| crystal | space group | system | theory | remark | result | observed |
|---|---|---|---|---|---|---|
| I4/mmm MoSi2(110) on R-3c Fe2O3(0001) | - | - | r2SCAN+rVV10 | this method failed a lab check: work of separation | interface separation energy 1.89 J m⁻² | - |
| tetragonal Gd3Cu2CmO8 | P4mm | - | DFT (r2SCAN) | - | E_form (SOC) -2.835 eV per atom; D(E_F) with spin-orbit interaction 0.26 per eV per atom | - |
| trigonal BaLaPd2Sb2 | P-3m1 | - | hybrid DFT (HSE06) | - | stiffness matrix element C33 88.43 GPa; stiffness matrix element C44 27.88 GPa; ν_H 0.318; longitudinal wave velocity of the polycrystalline aggregate 3.770 km/s; transverse elastic wave velocity in the polycrystal 1.947 km/s; elastic-constant Debye temperature T_D 214.3 K | - |
| cubic NiIrCuSn | F-43m | - | DFT (r2SCAN) | - | Ni-3d N(E_F) per eV per Ni atom 0.86; Ir-5d N(E_F) per eV per Ir atom 0.67; Cu-3d N(E_F) per eV per Cu atom 0.13; Sn-5s N(E_F) per eV per Sn atom 0.036; Sn-5p N(E_F) per eV per Sn atom 0.29 | - |
| C6H14O5 | C2 | at 1.5 GPa | r2SCAN+D3(BJ) | - | cell volume per atom 7 Å3/atom | C6H14O5 (C2) at ambient pressure: volume 7.92 Å³/atom (296 K, diffraction) |
| rhombohedral Al3VO7 | R3 | - | DD-r2SCANH | - | calculated VBM–CBM gap 4.8 eV | - |
| tetragonal RbKCu2F6 | I422 | at 4 GPa | DFT (r2SCAN) | - | calculated VBM–CBM gap 0.0 eV | - |
| orthorhombic calcium silicon nitride | Cmce | - | hybrid DFT (HSE06) | - | calculated VBM–CBM gap 3.4 eV | CaSiN2 (orthorhombic, Pbca): optical gap 4.16 eV (powder, diffuse reflection spectrum) |
| monoclinic AuGeAs | C2 | substitutional phosphorus impurity at the arsenic site (PAs), in the growth that favours it most | r2SCAN with HSE06 band edges | - | formation energy in the 0 charge state with the Fermi level at the valence band maximum 0.20 eV | - |
| monoclinic Na2NiCoF6 | P2_1/c | - | r2SCAN+U | - | average Bader charge of Na 0.91 e; average Bader charge of Ni 1.48 e; average Bader charge of Co 1.54 e; average Bader charge of F -0.81 e | - |
| GdVO4 | I41/amd | C substituting for O, 1 in 24 | DFT (PBEsol) | - | net spin magnetic moment per cell 44 Bohr magnetons; largest on-site spin moment 6.903 Bohr magnetons | - |
| triclinic K2NaH2IO6·4H2O | P-1 | - | r2SCAN+rVV10 | - | dE_g/dP 67.9 meV/GPa; calculated volume deformation potential of the band gap a_V -2.20 eV; calculated direct band gap deformation potential ∂E_g,dir/∂ln V -2.20 eV; B 32.5 GPa | - |
| rhombohedral La2Rh3Ir | R-3m | (01-12) slab, terminated by half a layer of La, with RhIr beneath | DFT (r2SCAN) | - | E_vac − E_F 3.3 eV | - |
| θ-Al2O3 | C2/m | Hf on Al's site next to N on O's site | DFT (r2SCAN) | - | lowest energy found at a separation of 3.5 Å relative to the nearest-neighbor pair (charge state 0) 0.46 eV; lowest energy found at a separation of 4.37 Å relative to the nearest-neighbor pair (charge state 0) 0.62 eV | - |
| monoclinic Ti3NiPd3As4 | Pm | - | hybrid DFT (HSE06) | - | calculated VBM–CBM gap 0.0 eV | - |
| trigonal SrNiSO6 | P312 | - | DFT (PBEsol) | - | frequency of the lowest Γ-point optical mode (negative values denote imaginary frequencies) 129.9 cm⁻¹ | - |
| orthorhombic Y2Ni2Sn3 | Cmcm | - | DFT (r2SCAN) | - | N(E_F) 0.48 per eV per atom | - |
| La3ZnAlS7 | P63 | Cr on Zn's site | r2SCAN with HSE06 band edges | further charges may be stable | transition level ε(+/−) measured from the VBM 2.16 eV; transition level ε(+/−) measured down from the CBM 1.15 eV; transition level ε(−/2−) measured from the VBM 3.03 eV; transition level ε(−/2−) measured down from the CBM 0.28 eV | - |
| cubic VAu7 | Fm-3m | - | DFT (r2SCAN) | - | occupation n_3d per V atom 3.8; occupied V 3d band centre relative to E_F -1.30 eV; occupation n_5d per Au atom 9.7; occupied Au 5d band centre relative to E_F -4.46 eV | - |
| a-S42Te38Ge20 | - | - | r2SCAN+rVV10 | a learned potential made the glass; the alloy has partly unmixed | density 4.04 g/cm3 | - |
| Sr3P2O8 (0001) (R-3m)/ZrO2 (111) (Fm-3m) interface | - | - | r2SCAN+rVV10 with HSE06 band edges | - | VBM of Sr3P2O8 relative to ZrO2 2.32 eV; CBM of Sr3P2O8 relative to ZrO2 4.86 eV | - |
| hexagonal AlP5N5As | P-6m2 | - | DFT (LDA) | doubtful: it includes the strain energy of another functional's geometry | heat of formation 0.8 eV per atom | - |
| orthorhombic K2Ag2In | Immm | - | DFT (r2SCAN) | - | width of the transparency window above the lowest plasmon 0.00 eV; width of the photon-energy interval showing hyperbolic behaviour 0.53 eV; CIELAB chroma 4; CIELAB L* 83; CIELAB red–green component -4; CIE b* -2 | - |
| CaZrO3 | Cmcm | - | DFT (r2SCAN) | - | non-SOC r2SCAN band gap 4.17 eV | - |